Simulation summary

Experimentally, AgTi (P4/mmm) has a volume of 17.17 Å³/atom (diffraction). DFT-PBEsol predicts that AgTi (#123) has a volume of 16 Å³/atom. DFT-HSE06 predicts that GeRh6Sn2Ti3 (#71) has a volume of 15 Å³/atom.